Calculated properties

| crystal | space group | observed | method | remark | result |
|---|---|---|---|---|---|
| sodium indate | R-3m, No. 166 | band gap 3.9 eV (rhombohedral delafossite, powder, diffuse reflectance spectroscopy) | r²SCAN0 | - | calculated direct band gap 4.94 eV |
| RbNa2Np3S8 | Cm, No. 8 | - | HSE06 hybrid DFT | - | calculated direct band gap 1.37 eV |
| Ba2MnF6 | I4/mmm, No. 139 | - | HSE06 hybrid DFT | - | calculated direct band gap 5.24 eV |
| C30H32N6NiO4P2S4 | P-1, No. 2 | - | HSE06 hybrid DFT | - | calculated direct band gap 1.68 eV |
| Na6MnS4 | P63mc, No. 186 | - | HSE06 hybrid DFT | - | calculated direct band gap 3.01 eV |
| Nd2(CN2)3 | C2/m | - | HSE06 hybrid DFT | 4f levels left out | calculated direct band gap 3.70 eV; calculated electronic band gap E_g with SOC included 3.56 eV |
| K9BiP4S16 | P21212, No. 18 | - | HSE06 hybrid DFT | - | calculated direct band gap 2.89 eV; calculated electronic band gap E_g with SOC included 2.30 eV; calculated min. direct gap (incl. SOC) 2.30 eV |
| UBrCl2 | Cmcm | - | r²SCAN+rVV10 | - | calculated direct band gap 1.22 eV; calculated electronic band gap E_g with SOC included 1.02 eV |
| K5SnBi3 | P21/c, No. 14 | - | HSE06 hybrid DFT | - | calculated direct band gap 0.46 eV; calculated electronic band gap E_g with SOC included 0.00 eV |
| TlMnAlF6 | P312, No. 149 | - | HSE06 hybrid DFT | - | calculated direct band gap 5.64 eV; calculated electronic band gap E_g with SOC included 5.25 eV |
| ordered BaBr1.5Cl0.5 | P-4m2, No. 115 | - | HSE06 hybrid DFT | - | calculated direct band gap 5.97 eV; calculated electronic band gap E_g with SOC included 5.84 eV |
| SeF | P1 | - | HSE06 hybrid DFT | - | calculated direct band gap 2.26 eV; calculated electronic band gap E_g with SOC included 1.84 eV |
| LiMg4Os2H13 | P63/mmc, No. 194 | - | HSE06 hybrid DFT | - | calculated direct band gap 4.59 eV; calculated electronic band gap E_g with SOC included 4.44 eV; calculated min. direct gap (incl. SOC) 4.44 eV |
| LiCdInO3 | P21/m, No. 11 | - | HSE06 hybrid DFT | - | calculated direct band gap 2.57 eV; calculated electronic band gap E_g with SOC included 2.52 eV |
| C14H13N3O4S | P-1, No. 2 | - | HSE06 hybrid DFT | - | calculated direct band gap 2.86 eV; calculated electronic band gap E_g with SOC included 2.80 eV |
| CaIn2F6 | C2/c, No. 15 | - | r2SCAN meta-GGA | - | calculated direct band gap 3.42 eV |